DFT results

- Sc3Ag2Zn (P4/mmm): DFT (r2SCAN) V/N 19.4 Å³/atom
- tetragonal La2MgZnN (P4/mmm, No. 123), under 1.5 GPa: hybrid DFT (HSE06) V/N 22.3 Å³/atom
- monoclinic Mg2HgO3 (P2/m, No. 10): WC V/N 11.4 Å³/atom
- rhombohedral Si3C (R3m, No. 160), under 5 GPa: GFN1-xTB (tight binding) V/N 15.6 Å³/atom
- rhombohedral ordered Ga1.5Al0.5O3 (R3, No. 146): DFT (r2SCAN) V/N 9.3 Å³/atom
- CaAu3Sn (P4/nmm): DFT (r2SCAN) V/N 22.8 Å³/atom
- tetragonal ZrTiBi (I4/mmm, No. 139): DFT (r2SCAN) V/N 22.0 Å³/atom
- HfIr (Pmma): hybrid DFT (HSE06) V/N 17.5 Å³/atom
- trigonal BaFeCoO6 (P312, No. 149), under 1.5 GPa: hybrid DFT (HSE06) V/N 13.0 Å³/atom
- MnFePtNi (Imm2): DFT (r2SCAN) (remark: doubtful: it relaxed to a cell whose proportions differ from the given one's by over 8%) V/N 13.1 Å³/atom
- cubic ScCoNiSn (F-43m, No. 216): DFT-PBEsol V/N 14.5 Å³/atom
- ilmenite-type NiMnO3: r²SCAN+U V/N 9.5 Å³/atom
- BeV2O6 (C2): r²SCAN+U V/N 13.9 Å³/atom
- ZrSi3C4 (P-4m2): DFT (LDA) V/N 11.4 Å³/atom
- Ag7Zn2Sn2 (Cm): DFT (r2SCAN) V/N 18.3 Å³/atom
- tetragonal cobalt(II) sulfate (I-4, No. 82): r²SCAN+U V/N 15.3 Å³/atom [measured: CoSO4 (Pnma): volume = 11.45 Å³/atom (diffraction)]
- rhombohedral Bi2MgFeO6 (R3, No. 146): r²SCAN+U V/N 12.6 Å³/atom
- monoclinic PdAg2F5 (C2/c, No. 15): DFT-PBEsol V/N 14.1 Å³/atom
- zinc silicate-V, -1.2% biaxial strain parallel to (100): DFT (r2SCAN) V/N 9.8 Å³/atom [measured: unstrained Zn2SiO4 (Imma): volume = 9.90 Å³/atom (diffraction)]
- hcp hafnium, +0.5% biaxial strain parallel to (10-10): HSEsol V/N 22.2 Å³/atom [measured: unstrained Hf (P63/mmc): volume = 22.35 Å³/atom (diffraction)]
- Li4YOsO6 (C2): DFT (r2SCAN) V/N 10.3 Å³/atom
- orthorhombic NaBaInS3 (Cmcm, No. 63): r²SCAN+rVV10 V/N 23.5 Å³/atom
- tetragonal YFe2GeSi (I4mm, No. 107): DFT (r2SCAN) V/N 16.1 Å³/atom
- monoclinic ScPtGe3As9 (Pm, No. 6): r²SCAN+rVV10 V/N 22.6 Å³/atom
- monoclinic lanthanum metaborate (Cc, No. 9): hybrid DFT (HSE06) V/N 9.4 Å³/atom [measured: LaB3O6 (C2/c): volume = 10.60 Å³/atom (diffraction)]
- kesterite-type CZTSe: PET-OMAD-S+D3(BJ) (machine-learned potential) V/N 21.9 Å³/atom [measured: Cu2ZnSnSe4 (I-42m): volume = 22.93 Å³/atom (diffraction)]
- monoclinic KW2O4F5 (C2/c, No. 15): HSE06+D3 V/N 15.8 Å³/atom
- hexagonal Zr3Ni2AuAl3 (P-62m, No. 189): DFT (r2SCAN) V/N 16.8 Å³/atom
- orthorhombic Nb3SiC (Cmcm, No. 63): DFT (r2SCAN) V/N 14.4 Å³/atom
- Nb6IrSn (Pm-3): DFT (r2SCAN) V/N 17.8 Å³/atom
- Ta2CAs (P63/mmc): DFT (r2SCAN) V/N 14.2 Å³/atom
- tetragonal Ti4WNi3 (P4/mmm, No. 123): DFT-PBEsol V/N 13.7 Å³/atom